DFT results

According to HSE06, Na₆W₆O₁₉(SeO₃)₂ (C2) has a calculated direct gap E_g^dir of 3.51 eV, a calculated band gap with SOC of 3.38 eV and a calculated smallest same-k valence-to-conduction gap with SOC of 3.39 eV.
At the HSE06 level, Rb2USb2Se6 (C2/m) shows a calculated direct gap E_g^dir of 2.00 eV.
At the r2SCAN+U level, Ni₂V₂O₇ (C2/m) shows a calculated direct gap E_g^dir of 2.37 eV.
At the HSE06 level, RbSnVBr6 (P312) shows a calculated direct gap E_g^dir of 1.07 eV and a calculated band gap with SOC of 1.01 eV.
At the HSE06 level, C₁₉H₁₃BrO₃S (P1̄) shows a calculated direct gap E_g^dir of 3.59 eV and a calculated band gap with SOC of 3.54 eV.
According to r2SCANh, alpha-Li₂IrO₃ has a calculated direct gap E_g^dir of 1.37 eV. In experiments on Li2IrO3 (C2/m), the band gap is 0.34 eV (optical conductivity onset).
According to HSE06, Zr2Ir2BiSb (Pm) has a calculated direct gap E_g^dir of 1.58 eV, a calculated band gap with SOC of 1.43 eV and a calculated smallest same-k valence-to-conduction gap with SOC of 1.43 eV.
According to HSE06, C₁₂H₈O₃S (P1̄) has a calculated direct gap E_g^dir of 4.08 eV and a calculated band gap with SOC of 4.07 eV.
According to HSE06, wurtzite-derived ZnTiN₂ has a calculated direct gap E_g^dir of 3.97 eV.
According to r2SCAN, La₂O₂(O₂) (C2/m) has a calculated direct gap E_g^dir of 3.33 eV.
At the r2SCAN+rVV10 level, CsRbAgP (Ama2) shows a calculated direct gap E_g^dir of 1.32 eV.
At the HSE06 level, TlPbNdBr₆ (P3̄1c) (remark: 4f levels left out) shows a calculated direct gap E_g^dir of 4.36 eV.
According to HSE06, LiBiGe3Te5 (R3m) has a calculated direct gap E_g^dir of 1.31 eV and a calculated band gap with SOC of 0.34 eV.
According to r2SCAN+U, RbBaPuBr₆ (P3̄1c) has a calculated direct gap E_g^dir of 2.02 eV and a calculated band gap with SOC of 1.86 eV.
At the HSE06 level, Cu₃TaTeS₃ (R3m) shows a calculated direct gap E_g^dir of 3.00 eV and a calculated band gap with SOC of 2.29 eV.
At the HSE06 level, Tl2TeI2Cl4 (I4/m) shows a calculated direct gap E_g^dir of 2.79 eV, a calculated band gap with SOC of 2.26 eV and a calculated smallest same-k valence-to-conduction gap with SOC of 2.59 eV.
According to HSE06, Mg3HgTe4 (P-43m) has a calculated direct gap E_g^dir of 1.95 eV and a calculated band gap with SOC of 1.66 eV.
According to GW (G0W0 from r2SCAN), Sr₃SiO₅ (I4/mcm) has a calculated direct gap E_g^dir of 6.52 eV, a spectral weight of the quasiparticle peak at the VBM of 0.78, a quasiparticle weight at the conduction band minimum of 0.86, a calculated band gap with SOC of 6.50 eV and a calculated smallest same-k valence-to-conduction gap with SOC of 6.52 eV.
At the HSE06+D3 level, BiSbSe₃ (Pnma) shows a calculated direct gap E_g^dir of 1.27 eV, a ρ of 7.25 g cm⁻³ and an energy relative to the most stable decomposition products of -2 meV/atom.
According to HSE06, NiCoRhO₄ (P4₁22) has a calculated direct gap E_g^dir of 0.68 eV.
According to HSE06, EuCdB₅O₁₀ (P2₁/c) has a calculated direct gap E_g^dir of 2.81 eV.
According to HSE06, KAu₃SeS (P3m1) has a calculated direct gap E_g^dir of 2.38 eV, a calculated band gap with SOC of 1.54 eV and a calculated smallest same-k valence-to-conduction gap with SOC of 2.13 eV.
According to HSE06, C₅H₈IN₃ (P2₁/c) has a calculated direct gap E_g^dir of 2.76 eV, a calculated band gap with SOC of 2.60 eV and a calculated smallest same-k valence-to-conduction gap with SOC of 2.60 eV.
According to HSE06, Ba₃In₂TeO₉ (Immm) has a calculated direct gap E_g^dir of 1.96 eV, a calculated band gap with SOC of 1.96 eV and a calculated smallest same-k valence-to-conduction gap with SOC of 1.96 eV.